Calculated properties

KGaTe2 in I-42d, No. 122, (110)-oriented surface | HSE06, as a correction to r²SCAN+rVV10 (remark: about 0.4 eV more on a face of like energy) | surface ionisation energy by HSE06 4.85 eV | surface electron affinity by HSE06 at the most stable face 2.70 eV
YTiSb in P4/nmm, No. 129 | optB88-vdW | volume 23.2 Å³ per atom
RbCuTiTe2Se in P21/m | r²SCAN+rVV10 | states at Fermi level with spin-orbit coupling 0.13 per eV per atom
C2H18CdN2O12S2 in P-1 | r²SCAN+rVV10 | volume 8.8 Å³ per atom [observed: volume 9.09 Å³/atom (293 K, diffraction)]
Ti3Mn2In in P3m1 | DFT-r2SCAN | largest atomic moment 3.44 μB | magnetisation 0.11 T | size of the spin polarisation at Fermi level 76 %
Ba2BiInSe5 in Cmc21, Sn on Bi's site | r²SCAN+rVV10 with HSE06 band edges | unpaired electrons (charge +1) 0.00 | unpaired electrons (charge 0) 1 | unpaired electrons (charge -1) 0.00
Zn4MnTe4Se in I-4, No. 82 | r²SCAN+rVV10 | calculated least direct gap 1.93 eV | calculated band gap with spin-orbit coupling 1.73 eV
Sr3Ca2LaTe6 in C2/m, No. 12 | r²SCAN+rVV10 | resistivity times mean free path along worst axis 71.5 ×10⁻¹⁶ Ω m²
BiScUO6 in P-31c | DFT-r2SCAN | energy of formation -2.87 eV per atom
Ba2Mg2SiGe in Pmc21 | DFT-r2SCAN (remark: doubtful: the gap is so narrow that the bands may be inverted) | hole mass (harmonic mean over directions) 0.223 m_e
Ir2CoSi in Cmcm, No. 63 | DFT-r2SCAN (remark: metallic, and in good metals electrons carry most of the heat) | bulk over shear modulus 2.31 | longitudinal sound speed 5.13 km/s | transverse sound speed 2.68 km/s | mean sound speed 3.00 km/s | Debye temperature 380 K | minimum lattice thermal conductivity 1.1 W/(m K)
YHfCu2 in P4/mmm | DFT-r2SCAN | colour CIELAB (L*) 73 | colour CIELAB (a*) 0.00 | colour CIELAB (b*) 4 | colour CIELAB (C*) 4
TlSmW2O8 in C2/c, No. 15 | DFT-r2SCAN | electrons per atom (filled shells, W 5d) 3.1 | band centre from the valence band top (filled shells, W 5d) -4.04 eV | electrons per atom (filled shells, O 2p) 4.8 | band centre from the valence band top (filled shells, O 2p) -2.31 eV
Cs2Cu2ZrTe4 in C222, No. 21 | DFT-PBEsol | calculated smallest direct gap 0.988 eV
K2AgMgF6 in P4/mmm, No. 123 | DFT-r2SCAN | energy above hull 29 meV/atom | cohesive energy 3.94 eV/atom | density 3.69 g/cm³
BaTi3Bi4 in Fmmm, No. 69 | r²SCAN+rVV10 | colour CIELAB (L*) 74 | colour CIELAB (a*) 3 | colour CIELAB (b*) 6 | colour CIELAB (C*) 6